Formula & Space group & Case & Method & Remark & Result & experiment \\
\hline
KNiRhF6 & Imma & - & HSE06 & - & calculated least direct gap 3.67 eV & - \\
RbYMo2O8 & P-3m1 & - & HSE06 & - & calculated least direct gap 5.57 eV; calculated band gap with spin-orbit coupling 5.53 eV & - \\
SrHfO3 & Cmcm & - & HSE06 & - & calculated least direct gap 5.62 eV; calculated band gap with spin-orbit coupling 5.58 eV; calculated least direct gap with spin-orbit coupling 5.59 eV & SrHfO3 (Pnma): band gap = 6.1 eV (film, spectroscopic ellipsometry); SrHfO3 (cubic perovskite, Pm-3m): band gap = 6.1 eV \\
Na3Ca2TeO6 & C2/m & - & HSE06 & - & calculated least direct gap 3.54 eV & - \\
NdOI & P4/nmm & - & HSE06 & 4f levels left out & calculated least direct gap 4.72 eV; calculated band gap with spin-orbit coupling 4.29 eV; calculated least direct gap with spin-orbit coupling 4.39 eV & - \\
C$_{4}$H$_{20}$Cl$_{4}$CoN$_{2}$O$_{4}$ & P$\bar{1}$ & - & HSE06 & - & calculated least direct gap 4.91 eV & - \\
H$_{3}$PO$_{4}$ & P2$_{1}$/c & - & HSE06+D3 & - & calculated least direct gap 8.00 eV & - \\
BiVO4 & Pnna & - & HSE06 & - & calculated least direct gap 3.54 eV; calculated band gap with spin-orbit coupling 3.24 eV; calculated least direct gap with spin-orbit coupling 3.43 eV & - \\
Ca2MnH6 & Fm-3m & - & HSE06 & - & calculated least direct gap 2.14 eV & - \\
C$_{5}$H$_{4}$MgN$_{2}$O$_{5}$ & P2$_{1}$ & - & HSE06 & - & calculated least direct gap 4.68 eV; calculated band gap with spin-orbit coupling 4.61 eV & - \\
Cs2S & R-3m & - & r2SCAN+rVV10 & - & calculated least direct gap 1.78 eV; calculated band gap with spin-orbit coupling 1.40 eV & - \\
IrGaSe$_{3}$ & P2$_{1}$/m & - & HSE06 & - & calculated least direct gap 1.72 eV; calculated band gap with spin-orbit coupling 1.53 eV; calculated least direct gap with spin-orbit coupling 1.64 eV & - \\
Hg3S2O7 & P2/c & no spin & rev-vdW-DF2 & - & calculated least direct gap 1.70 eV & - \\
ScHCl2 & P63/mmc & - & r2SCAN+rVV10 & - & calculated least direct gap 3.40 eV & - \\
Ba7B4Se13 & C2/c & - & HSE06 & - & calculated least direct gap 2.93 eV; calculated band gap with spin-orbit coupling 2.81 eV & - \\
ErSCl & Pmmn & - & GW (G₀W₀@r2SCAN) & 4f levels left out & calculated least direct gap 4.83 eV; quasiparticle weight at valence top 0.79; quasiparticle weight at conduction bottom 0.82 & - \\
Ag$_{5}$AtF$_{4}$ & C2/m & - & HSE06 & - & calculated least direct gap 0.33 eV; calculated band gap with spin-orbit coupling 0.00 eV & - \\
Ga4Sb3P & I-42m & - & r2SCAN+rVV10 & - & calculated least direct gap 0.76 eV & - \\
MoIn$_{2}$O$_{6}$ & P4$_{2}$/mnm & - & HSE06 & - & calculated least direct gap 2.32 eV & - \\
Tl$_{2}$CuFeGa$_{2}$Te$_{6}$ & P$\bar{4}$m2 & - & HSE06 & - & calculated least direct gap 0.57 eV & - \\
Sc2Mo3O12 & Pbcn & - & HSE06 & - & calculated least direct gap 5.25 eV; calculated band gap with spin-orbit coupling 5.14 eV & - \\
C$_{10}$H$_{13}$NO$_{5}$Rh & P$\bar{1}$ & - & HSE06 & - & calculated least direct gap 3.77 eV; calculated band gap with spin-orbit coupling 3.68 eV & - \\
NaMgAsO4 & I-4 & - & HSE06 & - & calculated least direct gap 6.05 eV; calculated band gap with spin-orbit coupling 5.84 eV & - \\
Bi$_{2}$La$_{4}$O$_{9}$ & P1 & - & HSE06 & - & calculated least direct gap 3.86 eV; density 6.22 g/cm³; energy above competing phases 86 meV/atom & - \\
RbSb2Te4 & P-1 & - & r2SCAN+rVV10 & - & calculated least direct gap 1.12 eV; calculated band gap with spin-orbit coupling 0.72 eV & - \\
ordered Ga$_{1.5}$Al$_{1.5}$O$_{4}$ & P$\bar{1}$ & - & HSE06 & - & calculated least direct gap 4.67 eV & - \\
C40H24F4N2O8Ru2 & P-1 & - & HSE06 & - & calculated least direct gap 0.89 eV & - \\
PbCN2 & Pnma & - & HSE06 & - & calculated least direct gap 2.88 eV & - \\
C$_{5}$H$_{7}$BClNO$_{2}$ & Pc & - & HSE06 & - & calculated least direct gap 4.54 eV; calculated band gap with spin-orbit coupling 4.53 eV & - \\
Ag2CdSiSe4 & I-42m & - & HSE06 & - & calculated least direct gap 1.46 eV & - \\
UCu$_{2}$K$_{2}$S$_{4}$ & C2/m & - & r2SCAN & - & calculated least direct gap 0.63 eV; calculated band gap with spin-orbit coupling 0.57 eV & - \\
ScRbF$_{3}$ & R$\bar{3}$m & - & r2SCAN & - & calculated least direct gap 0.55 eV & - \\